Calculated properties

According to PBEsol+D3, CaAlSiH [#156] (biaxially strained by -2% in the (0001) plane) (remark: doubtful: the gap is so narrow that the bands may be inverted) has a harmonic average of the effective mass of holes over crystal directions of 0.267 m₀.
At the PW91 level, CdMgSSe [#160] shows a harmonic average of the effective mass of holes over crystal directions of 0.409 m₀.
At the GGA-PBEsol level, NaCl-type barium telluride (biaxially strained by +2% in the (001) plane) shows a harmonic average of the effective mass of holes over crystal directions of 0.364 m₀, a Hill-averaged shear modulus G_H of 16.93 GPa, a VRH Young's modulus of 42.11 GPa, an E(ε) − E(0) of 7.493 meV atom⁻¹ and an avg. in-plane stress (+ = tension) of 1.496 GPa.
At the r²SCAN level, ordered AlP0.5As0.5 [#156] shows a harmonic average of the effective mass of holes over crystal directions of 0.362 m₀.
According to r²SCAN, KO3Br [#160] (under biaxial strain of +3.6% in the (0001) plane, other dimensions fixed) (remark: doubtful) has a harmonic average of the effective mass of holes over crystal directions of 2.843 m₀.
At the GGA-PBEsol level, ScYAl2N4 [#160] (remark: doubtful: the gap is so narrow that the bands may be inverted) shows a harmonic average of the effective mass of holes over crystal directions of 0.408 m₀.
At the GGA-PBE level, ordered Hf0.25Ti0.75O2 [#12] (sheared by +1.2% between the [001] and [010] axes) shows a harmonic average of the effective mass of holes over crystal directions of 2.870 m₀, an E(ε) − E(0) of 0.558 meV atom⁻¹ and a shear stress of 1.337 GPa.
At the GGA-PBEsol level, Ge2ZrSnO6 [#225] (remark: doubtful) shows a harmonic average of the effective mass of holes over crystal directions of 1.525 m₀.
According to SCAN, SnSi2Ge3C6 [Cm] has a harmonic average of the effective mass of holes over crystal directions of 0.412 m₀.
According to GGA-PBEsol, cubic BAs [F-43m] (+1.2% biaxial strain in the (001) plane) has a harmonic average of the effective mass of holes over crystal directions of 0.222 m₀, a Hill-averaged shear modulus G_H of 124.5 GPa, a VRH Young's modulus of 283.6 GPa, an E(ε) − E(0) of 3.645 meV atom⁻¹ and an avg. in-plane stress (+ = tension) of 3.575 GPa. Experiment gives unstrained BAs (cubic, F-43m) a Young's modulus of 388 GPa (single crystal). Experiment gives unstrained BAs (zinc blende, F-43m) a shear modulus of 128 GPa (single crystal, from measured elastic constants).
At the rev-vdW-DF2 level, h-boron nitride (under uniaxial strain of +1.6% in the [1-100] direction, other dimensions fixed) (remark: doubtful) shows a harmonic average of the effective mass of holes over crystal directions of 0.971 m₀.
At the GGA-PBEsol level, HfWO5 [#31] (remark: doubtful) shows a harmonic average of the effective mass of holes over crystal directions of 1.443 m₀.
According to GLLB-SC, BeSO4 (beryllium sulfate) [#82] (remark: doubtful) has a harmonic average of the effective mass of holes over crystal directions of 4.977 m₀.
At the GGA-PBE level, La2ScAlO6 [#123] shows a harmonic average of the effective mass of holes over crystal directions of 0.767 m₀.
At the GGA-PBEsol level, antifluorite potassium telluride (biaxially strained by +2% in the (001) plane) (remark: doubtful) shows a harmonic average of the effective mass of holes over crystal directions of 2.339 m₀.
At the LDA level, ordered AlAs0.5Sb0.5 [#115] (under biaxial strain of +1.5% in the (001) plane, other dimensions fixed) shows a harmonic average of the effective mass of holes over crystal directions of 0.161 m₀.